Simulation summary

formula; space group; case; experimental value; method; remark; result
CdAs2 (cadmium diarsenide); I4122, no. 98; -; -; DFT-r2SCAN; -; "wavenumber of the lowest-lying optical phonon at the Brillouin zone centre (negative if imaginary) 51.49 cm-1; Tr(κL)/3 at 300 K 3.454 W/(m K); phonon thermal conductivity κph in the plane normal to c at 300 K 2.666 W/(m K); c-axis lattice thermal conductivity at 300 K 5.030 W/(m K); direction-averaged lattice contribution to the thermal conductivity at 300 K with every element isotopically pure 3.478 W/(m K)"
potassium gold fluoride (KAuF5); P-1, no. 2; -; -; DFT-r2SCAN; -; calculated energy band gap 2.0 eV
Sr2SnSe3F2; Pnma, no. 62; -; -; DFT-r2SCAN; -; r2SCAN-calculated ε_inf 4.83
glassy Ge49Se32Ga19; -; -; -; r²SCAN with HSE06's shift; "a learned potential made the glass; this method failed a lab check: Tauc gap, between like materials"; calculated Tauc gap 0.707 eV
Sc3As2Bi; P-3m1; -; -; DFT-HSE06; -; V/N 22 Å3/atom
C12H7BrN2O2S; P-1, no. 2; -; -; r²SCAN+rVV10; -; calculated minimum direct band gap 2.56 eV
Nb3CuAl3Si2; P-62m; -; -; DFT-r2SCAN; -; "real dielectric function ε1(633 nm) 0.57; ε″(633 nm) 29"
BaIBr (barium bromoiodide); Pnma, no. 62; at 300 K; -; r²SCAN+rVV10; -; "median mean free path (MFP) of heat-conducting phonons 10 nm; median group velocity vg of the heat carriers 1.5 km s⁻¹; median lifetime of heat-carrying phonons 6.3 ps"
NbC; P-6m2; -; NbC (Fm-3m): volume 11.16 Å³/atom (diffraction); DFT-r2SCAN; -; V/N 12 Å3/atom
SrO2 (strontium peroxide); Immm, no. 71; at 7.5 GPa; SrO2 (I4/mmm) at ambient pressure: volume 13.76 Å³/atom (diffraction); optB88-vdW; -; V/N 14 Å3/atom
rubidium lutetium magnesium sulfide (RbLuMgS3); Cmcm, no. 63; (010) slab; -; DFT-r2SCAN; -; surface IP 3.5 eV
BaMgCu2V2O8; P-3, no. 147; -; -; HSE06+BSE; -; "lowest direct exciton binding energy 0.920 eV; spectral position of the lowest-energy bright exciton 2.558 eV"
ordered Hg0.5Zn0.5Se; P-4m2, no. 115; electrons as charge carriers; -; HSE06 + spin-orbit coupling; -; "thermoelectric power (TEP) at 300 K with doping of 1e+18 per cubic centimetre -176 μV K⁻¹; thermoelectric power (TEP) at 300 K with doping of 1e+19 per cubic centimetre -55 μV K⁻¹"
indium bismuth arsenide (In2BiAs); P-4m2, no. 115; -; -; PET-MAD-S 1.6 (machine-learned potential); -; V/N 33 Å3/atom
TiRuPtZn intermetallic; I-4m2, no. 119; on the lattice of TiCoPtZn; -; DFT-r2SCAN; -; near-Fermi-level density of states (DOS, window half-width ≈ 0.4 eV) 0.160 states/eV per atom
magnesium nickel manganese oxide (Mg14NiMnO16); P4/mmm, no. 123; -; -; r²SCAN+U; -; "principal EFG component Vzz at the Ni site 0.64 ×10²¹ V/m²; η of the EFG at Ni 0.00; magnitude of the Ni quadrupole coupling constant 2.51 MHz; highest nuclear quadrupole resonance frequency of nickel 1.26 MHz; principal EFG component Vzz at the Mn site -1.99 ×10²¹ V/m²; η of the EFG at Mn 0.00"
VGe2I6; C2/m, no. 12; -; -; r²SCAN+rVV10; -; wavenumber of the lowest-lying optical phonon at the Brillouin zone centre (negative if imaginary) 34.95 cm-1
hafnium zirconium copper silicide (Hf2ZrCu4Si4); Immm, no. 71; -; -; DFT-r2SCAN; -; "wavelength of the dip in R(λ) 720 nm; R at the reflectance dip 46 %"
ordered AgInTe1.5Se0.5; C2, no. 5; -; -; DFT-PBEsol; -; V/N 31 Å3/atom
AgCu7 intermetallic; Fm-3m, no. 225; -; -; DFT-PBEsol; -; "Hill-averaged Poisson ratio 0.332; longitudinal sound speed in the polycrystalline material 4.985 km s⁻¹; polycrystalline transverse sound velocity 2.501 km s⁻¹; Debye temperature from elastic wave velocities 363.8 K"
Co2AlO4; Imma; -; -; r²SCAN+U and HSE06; -; highest polar longitudinal optical phonon frequency 764 cm-1
columbite calcium metaniobate (100) with a cubic zinc selenide (110) overlayer; -; -; -; r²SCAN+rVV10 with HSE06 band edges; -; "valence band lineup (ZnSe measured from CaNb2O6) 1.82 eV; conduction band lineup (ZnSe measured from CaNb2O6) -1.12 eV"
CaPdIn2 intermetallic; Cmcm, no. 63; (100) slab, outermost layer CaPdIn2, subsurface CaPdIn2; -; DFT-r2SCAN; -; vacuum work function 3.8 eV
ZrTe2 (zirconium ditelluride); P63/mmc, no. 194; -; -; vdW-DF3-opt1; doubtful: the average over energy may be far from the value at the Fermi level itself, and can even change the other way; near-Fermi-level density of states (DOS, window half-width ≈ 0.2 eV) 0.403 states/eV per atom